First-principles data

CCa2I2N2 (C2/m) was studied in HSE06, where its calculated electronic band gap equals 4.94 eV.
Within HSE06, CsMgBe3F9 (P-6c2) is found to have a calculated electronic band gap of 9.53 eV.
hexagonal Zr3Al3C5(0001) on top of hexagonal InGaO3(0001) was studied in r2SCAN+rVV10 with HSE06 band edges (remark: this method failed a lab check: a barrier's change between two metals on one substrate), where its φBn equals 2.08 eV and its φBp equals 1.22 eV.
In experiments on GaP (F-43m), the volume is 20.24 Å³/atom (diffraction). wurtzite GaP (P63mc) was studied in r²SCAN, where its volume per atom equals 20.3 Å3/atom.
TaNb6W (Amm2) was studied in r²SCAN, where its unscreened Drude plasma frequency ħω_p equals 7.36 eV, its minimum unscreened ħω_p over polarizations equals 6.87 eV, its first (lowest) plasmon energy equals 13.71 eV, its negative of the ratio of the real to the imaginary part of the permittivity at 633 nm equals 0.08, its percentage of solar radiation absorbed by an opaque slab equals 31 % and its T_vis of a 10 nm film equals 22 %.
Within r²SCAN, Ga2H8KLi (R-3) is found to have an electron effective mass in the ab plane of 0.55 m₀ and an electron effective mass along the c axis of 1.2 m₀.
MoSi2Ti3 (Fmm2) (ε_[010] = +2%, uniaxial) was studied in MACE-MPA-0 (machine-learned potential), where its total energy per atom referenced to zero strain equals 4.022 meV/atom and its σ (uniaxial, tension positive) equals 4.340 GPa.
Within r²SCAN, BaO8Sc2Si2 (R-3) is found to have a bulk elastic modulus of 64 GPa.
Ag3CsGd2Se5 (Cmcm) (300 K) was studied in r2SCAN+rVV10, where its percentage ratio of third-order to harmonic forces under classical thermal sampling equals 23, its Γ_4ph as a percentage of Γ_total for heat-carrying phonons equals 12 and its off-diagonal contribution to lattice thermal conductivity in percent equals 16.
Within r2SCAN+U, CuNiGaF6 (P-31c) (at 300 K) is found to have a 50% quantile of the κL-weighted phonon frequency distribution of 55 cm-1 and a 90% quantile of the κL-weighted phonon frequency distribution of 240 cm-1.
Within r²SCAN, AsFeTa4 (P4/mcc) is found to have a Weiss constant θ of 6.1 K.
Within r²SCAN, Fe5Ti2W8 (P42/mnm) is found to have a theoretical density of 14.10 g cm⁻³, an E_compound − E_competing phases of 141 meV/atom, a cohesion energy of 6.38 eV atom⁻¹ and a DOS at the Fermi level of 0.71 per eV per atom.